{"compound": "Mn2GeSe4", "space_group": "I-42m, #121", "method": "SevenNet-0 (machine-learned potential)", "remark": "not the ground state", "atomic volume [A^3/atom]": 27.2, "experiment": "Mn2GeSe4 (Pnma): volume 23.35 Å³/atom (diffraction)"}
{"compound": "In3Se2 (indium selenide)", "space_group": "R-3m, #166", "method": "r²SCAN", "electrical resistivity of a square nanowire 8 nm wide at 300 K (r2SCAN, with any SOC correction) [uOhm cm]": 71.4, "electron momentum relaxation time at 300 K (Drude model) [fs]": 8.8, "r2SCAN Ziman electron-phonon resistivity at 77 K, SOC-corrected where applicable [uOhm cm]": 8.97, "r2SCAN plasma frequency [eV]": 3.62, "temperature coefficient of the phonon-limited resistivity at 300 K (r2SCAN, with any spin-orbit correction) [% per K]": 0.343, "ρ_max/ρ_min over directions (r2SCAN, SOC-corrected where applicable)": 1.08}
{"compound": "Pb2Ti3O8", "space_group": "C2/m", "system": "Cr on Ti's site, site 4h at 0 0.26 0.5, in the growth that favours it most", "method": "r²SCAN+rVV10 with HSE06 band edges", "defect formation energy of the -1 charge state for E_F at the valence band edge [eV]": 1.09}
{"compound": "BaCaCoN2", "space_group": "C2/m", "method": "r²SCAN and HSE06", "ε(0)": 19.3}
{"compound": "Au2BaAsSe4", "space_group": "I222, #23", "method": "r²SCAN+rVV10", "lightness in the CIE L*a*b* color space": 63, "CIELAB a*": -1, "CIELAB b* (+ yellow, − blue)": 6, "CIELAB chroma C*": 6}
{"compound": "ferroelectric CsH2AsO4", "method": "r²SCAN", "remark": "signs depend on the cell's orientation", "SHG tensor component d31 [pm/V]": -0.78, "SHG tensor component d32 [pm/V]": 0.27, "SHG tensor component d33 [pm/V]": -0.20}
{"compound": "rock-salt GeSe", "space_group": "Fm-3m", "method": "r²SCAN with spin–orbit coupling", "remark": "The undoped crystal's own electrons and holes change the coefficient by 10 μV/K or more up to 10¹⁸ per cm³ at 300 K, up to 10¹⁹ at 600 K and up to 10¹⁹ at 900 K, and the second set's often at heavier doping and lower temperature too. Those values hang on the gap, and on giving electrons and holes the same relaxation time. r2SCAN usually makes a gap too narrow. HSE06 gives these bands a gap of 0.14 eV", "Seebeck coefficient S (undoped, DOS scattering, 300 K) [μV/K]": 110, "Seebeck coefficient S (undoped, DOS scattering, 600 K) [μV/K]": 82, "Seebeck coefficient S (undoped, DOS scattering, 900 K) [μV/K]": 68}
{"compound": "La5Pb3 intermetallic", "space_group": "P63/mcm, #193", "system": "(11-22)-oriented surface", "method": "LDA", "work function Φ [eV]": 3.32}